First-principles data

## RhBiS₂ [R3̄m, #166]
r²SCAN results
formation energy per atom: -0.5 eV/atom

## W₂TbTlO₈ [C2/c, #15]
r²SCAN results
remark: 4f levels left out
E_hull: 0.0 meV per atom
density ρ: 8.88 g/cc
ΔE_f with SOC: -2.564 eV/atom

## Al₂TeS₄ [I4/m, #87]
r²SCAN results
atomic volume: 24 Å³/atom

## ordered Hg₀.₈Zn₀.₂Se₀.₈Te₀.₂ [Imm2, #44]
r²SCAN results
lowest Γ-point phonon frequency excluding acoustic modes (imaginary reported as negative): 13.48 1/cm

## orthorhombic LaScO3 [Pnma], electrons
HSE06 + SOC results
maximum S²σ/τ at room temperature: 6.5 ×10¹⁰ W/(m K² s)
maximum S²σ/τ at 600 K: 23 ×10¹⁰ W/(m K² s)
maximum S²σ/τ at 900 K: 37 ×10¹⁰ W/(m K² s)

## CdCl₂ [R3̄m, #166]
vdW-DF-cx results
calculated E_g^dir: 3.631 eV
measured: band gap 6.4 eV (single crystal, near-normal-incidence reflectance)

## AlIn₂Pd₅ [Pbam, #55]
r²SCAN results
σ_abs/V for a small spherical nanoparticle in water at λ = 400–700 nm: 24 μm²/μm³
σ_abs/V for a small spherical nanoparticle in water at λ = 700–1350 nm: 4.1 μm²/μm³

## Ga2Al2As3Sb [Fmm2]
r²SCAN results
direction-averaged hole mass m_h (harmonic mean): 0.188 m₀